{"formula": "BiIn2SbTe4", "sg": "P2/m", "xc": "r2SCAN+rVV10", "electronic DOS at the Fermi energy [per eV per atom]": 0.035}
{"formula": "NiIr₆Ga₅", "sg": "#71", "xc": "DFT-r2SCAN", "saturation magnetic polarisation Js [T]": 0.12, "spin polarization ratio at the Fermi level [%]": -44}
{"formula": "LaBiO2Te", "sg": "I4mm", "case": "(100) surface, 4.0 Å film", "xc": "HSE03", "E_vac − E_CBM [eV]": 2.59}
{"formula": "Ba₂SrNbO₆", "sg": "#12", "xc": "DFT-r2SCAN", "Curie temperature (Tc) [K]": 98, "mean-field estimate of the ordering temperature [K]": 154, "θCW [K]": 153, "magnon band width [meV]": 779}
{"formula": "BaAg₂BiF₈", "sg": "#31", "xc": "DFT-HSE06", "largest unsigned sphere-projected magnetic moment among silver sites [Bohr magnetons]": 0.54}
{"formula": "SrIr₄P₃", "sg": "#123", "xc": "MS-PBEl", "V/N [A^3/atom]": 16.9}
{"formula": "TlSe-type thallium indium telluride", "xc": "DFT-HSE06", "calculated band gap Eg [eV]": 1.14, "experiment": "band gap 0.86 eV (indirect)"}
{"formula": "C₁₇H₁₄ClNO", "sg": "#4", "xc": "r2SCAN+rVV10 shifted to the HSE06 gap", "refractive index at 589 nm in a direction 35° from the a axis": 1.67, "RI at 589 nm (along b)": 1.71, "n (λ = 589 nm, E at 30° to c)": 2.10}
{"formula": "BaBiAs", "sg": "#11", "xc": "r2SCAN+rVV10", "maximum ρλ over the transport axes [×10⁻¹⁶ Ω m²]": 243}
{"formula": "amorphous Sc0.8Ta0.2O1.7 on Ge", "xc": "dielectric-dependent PBE0", "remark": "a learned potential made the glass; this method failed its lab check", "calculated insulator band gap [eV]": 5.777}
{"formula": "Mg₃Pt", "sg": "#194", "xc": "DFT-r2SCAN", "absorption cross section per unit volume of a small sphere in water from 400 to 700 nm [μm²/μm³]": 25, "absorption cross section per unit volume of a small sphere in water from 700 to 1350 nm [μm²/μm³]": 4.9}
{"formula": "Si(100) covered by PdCoO₂(0001), fit 3", "xc": "r2SCAN+rVV10", "remark": "this method failed a lab check: work of separation", "work of separation W_sep [J m-2]": 4.35}
{"formula": "Be3Zn3SeTe5", "sg": "P3m1", "xc": "B3LYP", "calculated band gap Eg [eV]": 2.29}
{"formula": "C₈H₁₀O₂", "sg": "#14", "xc": "r2SCAN+rVV10", "heat of formation [eV per atom]": -0.25}
{"formula": "gray arsenic", "sg": "#166", "xc": "B3LYP", "remark": "it relaxed far from the starting structure", "calculated band gap Eg [eV]": 2.77, "experiment": "As (Cmce): band gap 0.29 eV (quoted from a scanning tunnelling study)"}
{"formula": "HfTe₂(0001) covered by Sb(0001)", "xc": "r2SCAN+rVV10", "work of separation W_sep [J m-2]": 0.28, "smallest cross-interface atomic separation [angstrom]": 3.51, "work function difference (Sb minus HfTe₂) [eV]": -0.22}